Calculated properties

According to r2SCAN+rVV10, R-3m KErS2(10-14) on C2/c Ta2O5(100) has a work of separation of 0.700 J m⁻², a shortest film–substrate distance of 2.32 Å and an interface dipole Δ of -0.828 eV. At the r2SCAN+rVV10 level, non-crystalline Zn19.6Al11.5Hf6.4In5.1O57.4 (remark: a learned potential made the glass) shows a density ρ of 5.799 g cm⁻³, a tensile modulus of 110.215 GPa, a mean coordination of the cations of 4.684, an average bond length d_avg of 1.979 Å and a formation energy E_f of -2.455 eV atom⁻¹. At the r²SCAN level, V (Im-3m) shows an isotropic modulus of rigidity of 29.3 GPa, a tensile modulus (isotropic) of 83.6 GPa, an isotropic Poisson's ratio of 0.428, a C11 of 280 GPa, a C12 of 152 GPa and a C13 of 152 GPa. Measurements on it find a shear modulus of 46.7 GPa (A2), a Young's modulus of 127 GPa, a Poisson's ratio of 0.36 (bcc), a C11 of 232 GPa (bcc) and a C12 of 119 GPa (single crystal, 300 K). At the HSE06 + SOC level, n-type conduction in CaLa2PtO6 (P21/c) shows a (S²σ/τ)_max at T = 300 K of 18 ×10¹⁰ W/(m K² s), a (S²σ/τ)_max at T = 600 K of 31 ×10¹⁰ W/(m K² s) and a (S²σ/τ)_max at T = 900 K of 34 ×10¹⁰ W/(m K² s). At the r²SCAN level, Rb2CeUN4 (P2/m) shows a ΔEf of -1.12 eV atom⁻¹. At the r²SCAN level, the (10-10) surface of La3CuSnS7 (P63) (ending in S over S and La, from the bulk band edges) shows a surface ionization energy of 5.66 eV. At the r²SCAN level, MgPtCuAl (F-43m) shows an ε2 at 3 eV excluding the intraband (Drude) term of 15 and an ε2 at 5 eV excluding the intraband (Drude) term of 5.3. According to r²SCAN, SrYZn2 (P4/mmm) has a ρλ along the worst axis of 21.0 ×10⁻¹⁶ Ω m². According to r²SCAN, V6MoIr (Amm2) has a real part of the dielectric function at 633 nm of -4.5 and an imaginary permittivity ε″ at 633 nm of 30. According to r²SCAN, ZnGa3ON3 (P1) has an atomic volume of 11.6 Å^3/atom. At the r2SCAN and r2SCAN+rVV10 level, Li2B2O4(OH)4 (P21/c) shows a clamped-ion dielectric permittivity ε(∞) of 2.38, an ionic part of the relative permittivity of 2.05, an index of refraction of 1.54, an optical anisotropy Δn of 0.105, an optical reflectivity at photon energies below Eg of 0.045 and a high-frequency polarizability α∞ of 10.0 Å³ per formula unit. According to r²SCAN, Sc6C2S (P-31m) has a magnetization M of 0.00 Bohr magnetons per atom. At the r2SCAN+rVV10 level, AgSnTe3 (C2/m) shows an average Ag Bader charge of 0.13 e, an average Sn Bader charge of 0.66 e and an average Te Bader charge of -0.26 e. According to HSE06+D3, VSe2 (Pa-3) has a ΔEf of -1.02 eV atom⁻¹. At the r²SCAN level, La2PdPt3Ge4 (P-4m2) shows a spectral width of the indefinite-permittivity range of 0.00 eV and an average imaginary part of the interband relative permittivity (800–2500 nm) of 35. According to HSE, a randomly substituted solid solution of Gd0.625Y0.375VO4 (I41/amd) has a calculated electronic band gap of 4.50 eV. According to r²SCAN, Nb6AlTe (Pm-3) has a ħω_p (intraband, unscreened) of 2.94 eV, an energy of the lowest plasmon mode of 20.14 eV, a solar absorptance at zero transmittance of 38 %, a visible light transmittance of a 10 nm film of 17 % and an average imaginary part of the interband relative permittivity (800–2500 nm) of 55. At the r²SCAN level, a Hf5Si3(10-12) slab (P63/mcm) shows a workfunction of 3.97 eV. At the r2SCAN+rVV10 level, MoB(001) [I41/amd] grown on PrCd(100) [Pm-3m] shows a work of separation of 2.97 J m⁻², a shortest film–substrate distance of 2.57 Å and a junction contact potential of 1.80 eV. At the r2SCAN+rVV10 level, Sb(0001) [R-3m] grown on PdHg(110) [P4/mmm] shows a work of separation of 1.13 J m⁻², a shortest film–substrate distance of 2.67 Å and a junction contact potential of -0.21 eV. According to r²SCAN, a Sc5Ge3S(10-10) slab (P63/mcm) (terminated by ScGeS over Sc) has a workfunction of 4.24 eV. At the r²SCAN level, In2Ga4NP4As (P1) (under biaxial strain of +1% in the (100) plane) (remark: without LO-TO splitting) shows an ω_max(Γ) of 530 cm-1. According to r2SCAN with HSE06 band edges, IrSi deposited on AlN(000-1) (remark: this method failed its lab check) has an electron injection barrier of 2.40 eV and a hole injection barrier of 3.21 eV. At the r²SCAN level, Sr3Ir2Ge4 (C2/m) shows an average imaginary part of the interband relative permittivity (800–2500 nm) of 19.